Computed values

With DFT-r2SCAN, we obtain for InS (Pnnm) a shear modulus of elasticity of 19.5 GPa, an E of 47.3 GPa, a Poisson ratio (ν) of 0.21, a density of 4.91 g/cm3, a modulus of hydrostatic compression of 19.8 GPa and a universal anisotropic index of 3.7. Experimentally, it has a density of 5.18 g/cm³. With DFT-r2SCAN, we obtain for willemite-type zinc germanate a pressure coefficient of the highest-frequency mode of 6.7 cm-1/GPa, a Grüneisen parameter of the highest-frequency mode of 1.03, a minimum mode Grüneisen parameter for frequencies at or above 50 cm-1 of -4.6 and a bulk modulus of 122 GPa. When it is measured, the bulk modulus is 117.8 GPa (powder, 295 K, synchrotron X-ray diffraction in a diamond anvil cell). With r²SCAN + SOC, we obtain for n-type conduction in triclinic Sc(NH3)Cl3 (P-1) (remark: The electrons are so heavy that they may hop rather than move in bands, which the calculation assumes) an absolute Seebeck coefficient S(T = 600 K) at doping level N = 1e+18 cm⁻³ of -772 μV/K, an absolute Seebeck coefficient S(T = 600 K) at doping level N = 1e+19 cm⁻³ of -573 μV/K, an absolute Seebeck coefficient S(T = 600 K) at doping level N = 1e+20 cm⁻³ of -375 μV/K and an absolute Seebeck coefficient S(T = 600 K) at doping level N = 1e+21 cm⁻³ of -176 μV/K. With DFT-r2SCAN, we obtain for La2ScGaO6 (P21/c) (at 600 K) an a-axis lattice thermal conductivity of 2.8 W/(m K), a b-axis lattice thermal conductivity of 2.3 W/(m K) and a κ_lat (c axis) of 2.7 W/(m K).